{"compound": "InN(11-20) (P6_3mc)/InGaAs2(001) (P-4m2) [zincblende (100)] heterojunction", "method": "r²SCAN+rVV10 with HSE06 band edges", "valence band offset of InN with respect to InGaAs2 [eV]": -0.823, "conduction band offset of InN with respect to InGaAs2 [eV]": -0.697}
{"compound": "dolomite calcium magnesium carbonate", "space_group": "R-3", "method": "r²SCAN+rVV10", "calculated band gap Eg [eV]": 5.8}
{"compound": "K2AgInF6", "space_group": "R-3", "method": "r²SCAN shifted to the HSE06 gap", "long-wavelength refractive index": 1.49, "high-frequency relative permittivity": 2.21, "n(589 nm)": 1.50, "long-wavelength birefringence": 0.004, "optical birefringence at 589 nm": 0.004, "νd": 58}
{"compound": "Tl4PbCdO8", "space_group": "R3m", "method": "HSE", "calculated direct gap Eg^dir [eV]": 0.71, "calculated band gap with SOC [eV]": 0.24, "calculated spin-orbit-corrected direct band-gap energy [eV]": 0.69}
{"compound": "BaPdZnAl", "space_group": "R3m", "method": "r²SCAN", "electric field gradient Vzz at Al [×10²¹ V/m²]": 3.58, "quadrupole asymmetry parameter for aluminum": 0.00, "unsigned quadrupole coupling constant (QCC) of Al [MHz]": 12.7, "highest Al NQR frequency [MHz]": 3.81}
{"compound": "InSb4Te7", "space_group": "P-3m1", "method": "r²SCAN+rVV10", "average Bader charge of In [e]": 0.69, "average Bader charge of Sb [e]": 0.59, "average Bader charge of Te [e]": -0.43}
{"compound": "SrAg5Se4", "space_group": "Immm", "method": "r²SCAN", "NN Ag–Se separation [Å]": 2.65, "NN Sr–Se separation [Å]": 3.08}
{"compound": "NdGa2(0001) (P6/mmm) grown on NbGe2(0001) (P6_222)", "method": "r²SCAN+rVV10", "work of separation (WoS) [J m⁻²]": 2.61, "smallest cross-interface atomic separation [Å]": 2.83, "interfacial contact potential [eV]": -0.99}
{"compound": "CaCd4", "space_group": "Immm", "method": "r²SCAN", "atomic volume [Å³ per atom]": 24}
{"compound": "NiPt5As", "space_group": "P4/mmm", "method": "r²SCAN", "logarithmic volume derivative of the magnetic moment": 1.55, "bulk modulus B [GPa]": 210}
{"compound": "Y8Si3PS4", "space_group": "R-3m", "method": "r²SCAN", "elastic modulus c11 [GPa]": 145, "elastic modulus c12 [GPa]": 41.4, "elastic modulus c13 [GPa]": 50.4, "elastic modulus c33 [GPa]": 136, "elastic modulus c44 [GPa]": 67.6, "elastic modulus c14 [GPa]": -14.5}
{"compound": "Zn3AsP", "space_group": "P2_1/m", "method": "r²SCAN", "atomic volume [Å³ per atom]": 19}
{"compound": "CaPdIn6", "space_group": "P4/mmm", "method": "r²SCAN", "intensity reflection coefficient at 450 nm [%]": 70, "intensity reflection coefficient at 550 nm [%]": 68, "intensity reflection coefficient at 633 nm [%]": 66, "intensity reflection coefficient at 650 nm [%]": 65}
{"compound": "tetragonal pentamolybdenum trisilicide", "space_group": "I4/mcm", "method": "r²SCAN", "length of lattice vector a [Å]": 9.651, "c [Å]": 4.899, "measured": "a = 9.642, c = 4.909 Å"}
{"compound": "Ba6ZrSe5S3", "space_group": "Fmm2", "method": "HSE", "calculated band gap Eg [eV]": 2.9}
{"compound": "Sm2Hg2W3O12(SO4)", "space_group": "P1", "method": "r²SCAN+rVV10", "remark": "4f moments left out", "magnetic moment per atom [μB per atom]": 0.0}
{"compound": "RbTl(HF2)2", "space_group": "I422", "method": "r²SCAN", "electric field gradient Vzz at Rb [×10²¹ V/m²]": -1.47, "quadrupole asymmetry parameter for rubidium": 0.00, "unsigned quadrupole coupling constant (QCC) of Rb [MHz]": 4.76, "highest Rb NQR frequency [MHz]": 2.38, "electric field gradient Vzz at Tl [×10²¹ V/m²]": -2.16, "quadrupole asymmetry parameter for thallium": 0.00}
{"compound": "Ba2AgMoO6", "space_group": "C2/m", "method": "r²SCAN", "crystallographic density Dx [g/cm3]": 6.61}
{"compound": "Sc3Ir4In", "space_group": "Im-3m", "method": "r²SCAN", "formation enthalpy [eV atom⁻¹]": -0.9}
{"compound": "epsilon-bismuth oxide", "system": "Fe incorporated on the Bi sublattice (FeBi)", "method": "r²SCAN with HSE06 band edges", "transition level ε(+/2+) measured from the VBM [eV]": 0.85, "transition level ε(+/2+) measured down from the CBM [eV]": 2.42, "transition level ε(0/+) measured from the VBM [eV]": 1.26, "donor ionization energy (0/+) [eV]": 2.01, "acceptor ionization energy (-/0) [eV]": 2.26}
{"compound": "La8Ga2Al", "space_group": "Immm", "method": "r²SCAN", "formation enthalpy [eV atom⁻¹]": -0.3}
{"compound": "Na4CuPt3O8", "space_group": "C2/m", "method": "r²SCAN", "E_hull [meV atom⁻¹]": 43, "cohesive energy Ec [eV atom⁻¹]": 4.13, "crystallographic density Dx [g/cm3]": 7.62, "spin-orbit-corrected formation energy per atom [eV atom⁻¹]": -1.145, "E_coh (SOC) [eV atom⁻¹]": 4.04}
{"compound": "Ga6PAs5", "space_group": "C2", "system": "+3% uniaxial strain along [100], other dimensions held", "method": "DD-RSH-CAM", "calculated band gap Eg [eV]": 1.2}
{"compound": "silicon diselenide", "space_group": "P2_1/c", "system": "Mn incorporated on the Si sublattice (MnSi), 4e site (0.34, 0.15, 0.72)", "method": "r²SCAN+rVV10 with HSE06 band edges", "acceptor ionization energy (-/0) [eV]": 1.31, "transition level ε(-/0) measured down from the CBM [eV]": 1.78, "transition level ε(2-/-) measured from the VBM [eV]": 2.35, "transition level ε(2-/-) measured down from the CBM [eV]": 0.74}
{"compound": "Ba3Au8", "space_group": "Immm", "method": "r²SCAN", "product of resistivity and electron mean free path along the least favourable axis [×10⁻¹⁶ Ω m²]": 54.4}
{"compound": "LaCu2Zn", "space_group": "P63/mmc", "method": "r²SCAN", "small-sphere absorption in water over the 400–700 nm range [μm²/μm³]": 25, "small-sphere absorption in water over the 700–1350 nm range [μm²/μm³]": 5.3}
{"compound": "NbIrSe4", "space_group": "Pmn2_1", "method": "r²SCAN+rVV10 shifted to the HSE06 gap", "long-wavelength refractive index": 4.16, "high-frequency relative permittivity": 17.3, "n(589 nm)": 4.04, "long-wavelength birefringence": 1.604, "optical birefringence at 589 nm": 0.896, "direct-transition absorption onset at α = 1 × 10⁴ cm⁻¹ [eV]": 0.58}
{"compound": "GeO2(110) (P4_2/mnm)/BaZnO2(10-12) (P3_121) heterojunction, coincidence cell 3", "method": "r²SCAN+rVV10 with HSE06 band edges", "valence band offset of GeO2 with respect to BaZnO2 [eV]": -0.552, "conduction band offset of GeO2 with respect to BaZnO2 [eV]": -0.782}
{"compound": "Y2Rh3Sn5", "space_group": "Cmc21", "method": "r²SCAN", "DOS at the Fermi level (SOC included) [per eV per atom]": 0.40}
{"compound": "Zn(OH)2", "space_group": "P212121", "method": "r²SCAN+rVV10", "DFT (r2SCAN+rVV10) work of adhesion to the silver (111) surface [J m⁻²]": 0.92}
{"compound": "BaGeTeO6", "space_group": "P312", "system": "antisite Ge on the Te sublattice (GeTe), in the growth limit that most favours this defect", "method": "r²SCAN with HSE06 band edges", "ΔHf (EF = E_VBM + Eg/2) [eV]": 3.07}
{"compound": "CaFe5", "space_group": "P6/mmm", "method": "PBEsol+SOC", "electronic DOS in a window of about ±0.2 eV centered on the Fermi energy [states/eV per atom]": 1.109, "largest local spin magnetic moment μ_spin [μB]": 2.398, "maximum magnitude of the site-projected orbital moment [μB]": 0.057}